Simulation summary

As measured, CaC2 (P-1) has a volume of 16.32 Å³/atom (diffraction). Calculations on CaC2-I (I4/mmm) with PET-MAD-S 1.6 (machine-learned potential) yield a volume of 16 Å³ per atom. Calculations on GaBP2 (R3m) (+4.5% uniaxial strain along [11-20]) with DFT-PBE yield a volume of 17 Å³ per atom.